Calculated properties

formula	symmetry	system	method	V/N [Å³ per atom]	measured
In₂S₂Br	C2/m, #12	-	optB86b-vdW	27	-
Al₄Pt₃Ni	Im3̄m, #229	-	PET-OMAD-S (machine-learned potential)	14	-
L12 Sn₃La	Pm3̄m, #221	-	r²SCAN	28	volume = 27.17 Å³/atom (diffraction)
AuGa2	Fm-3m	-	GGA-PBE	20	volume = 18.57 Å³/atom (diffraction)
ordered Hg₀.₅Cd₀.₅CO₃	P2, #3	-	r²SCAN	12	-
sphalerite-type CdTe	-	ε_biax = +0.5% in the (001) plane	PET-OMAD-S+D3(BJ) (machine-learned potential)	33	unstrained CdTe (F-43m): volume = 34.01 Å³/atom (diffraction)
fluorite-type LaH2	Fm-3m	+2% biaxial strain in the (001) plane	GGA-PBE	15	unstrained LaH2 (Fm-3m): volume = 15.09 Å³/atom (diffraction)
fluorite CdF₂	-	ε_biax = +1.6% in the (001) plane	PET-OMAD-S (machine-learned potential)	13	unstrained CdF2 (Fm-3m): volume = 13.03 Å³/atom (diffraction)
ReCrLa₂O₈	P1̄, #2	-	r²SCAN	13	-
CsSbCO₃F₂	P1, #1	-	PBE0	20	-
MgLa₃ON₃	R3m, #160	-	r²SCAN	17	-
IrRu	P4/mmm, #123	-	GGA-PBEsol	14	-
rhombohedral Al4C3	R-3m	at 20 GPa	PET-OMAD-S (machine-learned potential)	10	Al4C3 (R-3m) at ambient pressure: volume = 11.42 Å³/atom (diffraction)
Pb₃MnZr₅	P6₃/mcm, #193	-	r²SCAN	22	-
PdRaAs	P2₁3, #198	-	r²SCAN	27	-
C54 TiSi2	Fddd	+1% uniaxial strain along [010]	PET-OMat-S (machine-learned potential)	14	unstrained TiSi2 (Fddd): volume = 14.14 Å³/atom (diffraction)
Zn₂MgSe₃	I4̄m2, #119	-	LDA	23	-
SnRhTlBr₆	P1, #1	-	vdW-DF-cx	29	-
IrZnF₆	R3̄, #148	-	r²SCAN	12	-
ordered In₀.₅Ga₀.₅Te	I4/mcm, #140	-	GGA-PBEsol	28	-
Sn₂Na₃Cl₇	P1, #1	-	r²SCAN+rVV10	28	-
Nb₃Al₂Li₃O₁₂	R3̄, #148	-	r²SCAN	10	-
CdZnSSe	P3m1	-	PET-OMAD-S (machine-learned potential)	24	-
Ruddlesden–Popper Ta₂SrLi₂O₇	I4/mmm, #139	-	r²SCAN	12	volume = 11.83 Å³/atom (diffraction)
AlB2-type NbB₂	-	-	GGA-PBEsol	9	-
double perovskite AgCs₂AsBr₆	-	-	r²SCAN	33	-
TaAg₂RbS₄	I4̄2m, #121	-	r²SCAN+rVV10	25	-
Au₂CuK₃As₂	C2/m, #12	-	r²SCAN	26	-
Zr	Fm3̄m, #225	-	LDA	22	Zr (Im-3m): volume = 23.72 Å³/atom (diffraction)
Mn₂CoK₂S₄	C222, #21	-	GGA-PBE	22	-
Sr2CuO3	Immm	-	r²SCAN	14	volume = 14.54 Å³/atom (diffraction)
NaBrCl₂	R3̄m, #166	-	r²SCAN	30	-